First-principles data

Measurements on SrAl2O(BO3)2 (R32) find a volume of 13.84 Å³/atom (diffraction). When SrAl2O(BO3)2 (R32) is calculated with r2SCAN, the volume is 14 Å³/atom.

We ran r²SCAN+rVV10 on MoCuTeO6 (P2_12_12, #18) and found that its volume is 13 Å³/atom.

We ran MACE-MPA-0 (machine-learned potential) on SnCd2SiAs4 (I-42m, #121) and found that its volume is 27 Å³/atom.

When Li2RbTeI (I4mm, #107) is calculated with r²SCAN+rVV10, the volume is 31 Å³/atom.

We ran r²SCAN+rVV10 on SbO2H5Cl6 (C2/c, #15) and found that its volume is 17 Å³/atom.

We ran r2SCAN on Al5CoTi2 (P4/mmm, #123) (at 3 GPa) (remark: doubtful) and found that its volume is 14 Å³/atom.

When TlLa2MgN (P4/mmm, #123) is calculated with r²SCAN-L, the volume is 24 Å³/atom.

We ran r²SCAN+U on MnSiB2O6 (R-3, #148) and found that its volume is 9 Å³/atom.

We ran r2SCAN on PtNi2V (I-4m2, #119) and found that its volume is 12 Å³/atom.

When Pd8CuAgIn6 (I4/mmm) is calculated with SevenNet-l3i5 (machine-learned potential), the volume is 17 Å³/atom.

When Be2Hf (P6/mmm, #191) is calculated with HISS, the volume is 13 Å³/atom.

We ran r2SCAN on PdMn2Hf3 (P4/mmm, #123) (-1% biaxial strain in the (110) plane) and found that its volume is 16 Å³/atom.